According to DFT-PBE, NiMnFeF6 in P312 has a density of 4.29 g/cm³, an energy above competing phases of 125 meV/atom and a cohesive energy of 4.22 eV/atom.

At the DFT-r2SCAN level, ordered Na₀.₅Li₀.₅AsS₂ in No. 7 shows a formation energy of -0.70 eV per atom.

At the r²SCAN+rVV10, harmonic level, nevskite (BiSe) in P-3m1 shows a top of the phonon spectrum by r2SCAN of 175 cm⁻¹, a frequency of the most imaginary phonon by r2SCAN with dispersion forces (negative, or 0 if there is none) of 0 cm⁻¹ and a lowest optical phonon at Γ (negative if imaginary) by r2SCAN of 16 cm⁻¹.

At the DFT-r2SCAN level, Ca₂MgMoO₆ in No. 146 shows a formation energy of -2.87 eV per atom.

According to PET-OMat-S+D3(BJ) (machine-learned potential), a two-dimensional crystal of MoSSe in No. 164 (3 layers thick) has a cleavage energy of 0.54 J/m².

At the DFT-PBE level, lanthanum hexaboride in No. 221 ([001] axis strained by +3%, remaining dimensions unchanged) shows a density of states within about 0.2 eV of the Fermi level of 0.122 states/eV per atom.

As measured, K2PdC2 (P-3m1) has a smallest direct gap of 2.55 eV (powder, diffuse reflectance). According to DFT-r2SCAN, K2PdC2 in P-3m1 has a calculated least direct gap of 1.60 eV.

According to DFT-r2SCAN, LiCuO2 in C2/m has an electronic permittivity of 6.63.

Experimentally, BN (P-6m2) has an optical gap of 6.04 eV (deep-UV cryogenic micro-photoluminescence of the exciton). At the r²SCAN+rVV10 level, boron nitride in No. 187 (initially P6̄m2) shows a calculated band gap of 4.87 eV.

According to DFT-r2SCAN, Rb3Pb3BiO6 in R3 has a net magnetic moment of 0.00 μB per atom.

According to MACE-MPA-0 (machine-learned potential), VWCN in No. 156 has a lowest optical phonon at the zone centre (negative if imaginary) of 146.9 cm⁻¹.

At the DFT-r2SCAN level, ScNiZnAl in No. 216 shows a formation energy of -0.50 eV per atom.

At the DFT-r2SCAN level, ThRh3B in Pm-3m shows an energy above competing phases of -30 meV/atom and a states at Fermi level of 0.08 per eV per atom.

At the DFT-r2SCAN level, LaMgRh₂ in No. 225 shows a formation energy of -0.54 eV per atom.

At the DFT-PBEsol level, tetragonal platinum(II) sulfide (under biaxial strain of -2% in the (001) plane) shows a strain normal to the (001) plane of 1.760 %.

According to DFT-PBEsol, ordered InSb₀.₇₅P₀.₂₅ in No. 215 has a volume of 32.2 Å³ per atom.

At the PET-OMAD-S (machine-learned potential) level, SnCdZnTe₃ in No. 156 shows a volume of 34.9 Å³ per atom.

At the DFT-r2SCAN level, V₂RhIr in No. 47 shows a formation energy of -0.53 eV per atom.

Experiment gives unstrained Si (Fd-3m) a volume of 20.02 Å³/atom (diffraction). At the rSCAN level, lonsdaleite silicon ([112̄0] axis strained uniaxially by +2.4%) shows a volume of 20.4 Å³ per atom.

According to DFT-r2SCAN, FeO in C2/c has a net magnetic moment of 0.00 μB per atom.

According to DFT-r2SCAN, AgInOCl₂ in No. 59 has a formation energy of -1.23 eV per atom.

According to r²SCAN+U, wurtzite manganese(II) oxide has a gain of the lowest order found, collinear or not, over the try's own of 0.0 meV per magnetic atom, a gain of a non-collinear order with the crystal held of 0.5 meV per magnetic atom, a gain of a non-collinear order over the lowest collinear one of 0.0 meV per magnetic atom, a gain of a non-coplanar order over the lowest flat or collinear one of 0.0 meV per magnetic atom, a lead of the lowest order, collinear or not, over parallel spins of 139 meV per magnetic atom and a magnetisation with spins free to turn of 0.00 T.

According to DFT-r2SCAN, the (100) surface of SmPt2Si2 in P4/nmm has a surface energy of 1.38 J/m².

According to r²SCAN+rVV10, Na₂SrSbH in No. 131 has a density of 3.64 g/cm³, an energy above competing phases of 38 meV/atom and a cohesive energy of 2.57 eV/atom.

According to DFT-r2SCAN, Ti₆ZnSn in No. 187 has a volume of 17.1 Å³ per atom.

According to DFT-r2SCAN, M'-lutetium tantalate in No. 13 has a calculated band gap of 4.64 eV.

At the DFT-r2SCAN level, GdMgOsH₆ in No. 216 (remark: the magnetic order is undecided) shows a largest atomic moment of 6.86 μB, a magnetisation of 0.00 T, a size of the spin polarisation at Fermi level of 0.0 % and a lead of parallel spins over the best other order of -1 meV per magnetic atom.

According to HSE06@PBE, GaBAs₂ in No. 115 has a calculated band gap of 0.94 eV.

At the DFT-HSE06 level, RbAl₂AsO₆ in No. 162 shows a calculated least direct gap of 6.34 eV.

Experimentally, Li (P63/mmc) has a Debye temperature of 355 K (hcp, calorimetric). Experimentally, Li (Im-3m) has a Poisson's ratio of 0.362, a longitudinal speed of sound of 6030 m/s and a transverse speed of sound of 2820 m/s (at 12 MHz). At the MEAM (force field) level, hexagonal close-packed lithium shows an elastic constant C44 of 3.94 GPa, a Poisson's ratio (Hill average) of 0.329, a longitudinal speed of sound in a polycrystal of 6.197 km/s, a transverse speed of sound in a polycrystal of 3.130 km/s and an elastic Debye temperature of 377.2 K.

At the DFT-r2SCAN level, ReRh2Pt in P4mm (remark: the magnetic order is undecided) shows a net magnetic moment of 0.14 μB per atom.

At the DFT-r2SCAN level, HfMn6Ga2Ge4 in P6/mmm shows a volume of 14.2 Å³ per atom.